DFT results

crystal; symmetry; system; method; remark; result; observed
Pt3Ag2Cu; No. 164; uniaxial strain ε = -1% along [11-20]; r2SCAN; without LO-TO splitting; highest zone-center phonon 236 cm-1; -
Hf6CuGa2; No. 189; neutral vacant gallium site, 27-atom simulation cell, with respect to the elemental phases; HSE06; doubtful: it includes the strain energy of another functional's geometry; formation energy 3.34 eV; -
Mg2Ag5Ga; No. 55; -; r2SCAN; -; "quadrupole coupling size (Ga) 8.37 MHz; highest NQR line (Ga) 4.30 MHz"; -
LiBa3NbO6; R-3c; -; r²SCAN shifted to the HSE06 gap; -; "onset of direct absorption at 1 per μm 4.73 eV; computed onset above band gap 0.16 eV; onset of direct absorption at 10 per μm 5.19 eV; direct absorption at 589 nm 0.00 per μm; efficiency of an ideal solar cell 0.5 μm thick by direct absorption 0.0 %"; -
Ce(NH3)3Cl3; No. 2; -; r²SCAN+rVV10; -; magnetisation 0.055 T; -
Rb2PtH4; No. 136; n-type conduction; HSE06 + SOC; -; "Seebeck coefficient at 900 K (doping 1e+18 per cm³) -772 μV/K; Seebeck coefficient at 900 K (doping 1e+19 per cm³) -574 μV/K; Seebeck coefficient at 900 K (doping 1e+20 per cm³) -375 μV/K; Seebeck coefficient at 900 K (doping 1e+21 per cm³) -178 μV/K"; -
L12 CoPt3; -; -; r²SCAN+D3; -; "spin moment of Co 2.28 μB; spin moment of Pt 0.30 μB"; ordered moment = 1.64 μB (for Co, polarized neutron diffraction), ordered moment = 0.26 μB (for Pt, polarized neutron diffraction)
ScSe5; Cmcm; -; r²SCAN+rVV10; -; "elastic constant (C44) 3.4 GPa; elastic constant (C55) 3.1 GPa; elastic constant (C66) 5.2 GPa"; -
TiNbGeC; No. 187; -; r2SCAN; metallic, and in good metals electrons carry most of the heat; "electronic thermal conductivity by Wiedemann Franz at 300 K 17 W/(m K); bulk over shear modulus 2.56; longitudinal sound speed 6.42 km/s; transverse sound speed 3.25 km/s; mean sound speed 3.64 km/s; Debye temperature 452 K; minimum lattice thermal conductivity 1.3 W/(m K)"; -
interface between largely disordered BaHf and a-HfSiO4; -; -; r2SCAN; "a learned potential made the glass; this method failed its lab check"; effective work function 3.630 eV; -
ZrNb5C5; C2/m; -; r2SCAN; -; "unscreened plasma energy of free electrons 3.54 eV; least unscreened plasma energy over polarisations 3.01 eV; lowest plasmon 22.41 eV; sunlight absorbed by an opaque piece 46 %; daylight through a 10 nm film 22 %; width of hyperbolic range 0.00 eV"; -
LaBi2O4I; No. 123; -; r²SCAN, harmonic; -; "lowest optical phonon at Γ (negative if imaginary) by r2SCAN 48 cm⁻¹; highest phonon at Γ without the LO shift by r2SCAN 502 cm⁻¹; lowest phonon among the waves that double the cell (negative if imaginary) by r2SCAN 20 cm⁻¹; most imaginary phonon (negative, or 0 if there is none) by r2SCAN 0 cm⁻¹; top of the phonon spectrum by r2SCAN 523 cm⁻¹; mean phonon frequency by r2SCAN 229 cm⁻¹"; -
LiTlCdO3; No. 11; -; r2SCAN; -; distance to the next valence band 0.00 eV; -
Zr2Zn2Ag2InAl; No. 115; -; r2SCAN; -; "density 7.745 g/cm³; mean distance to the nearest neighbour 2.835 Å; lattice constant a 4.648 Å; lattice constant c 6.656 Å; mean distance from the Zn site to its 14 nearest neighbours 3.048 Å"; -
Ni2Pd; No. 62; -; r2SCAN; -; site moments (Pd) 0.24 μB; -
ZrTiPt2Si2; P-4m2; -4.5% biaxial strain in the (001) plane, other dimensions held; HSE06; -; computed smallest direct gap 1.756 eV; -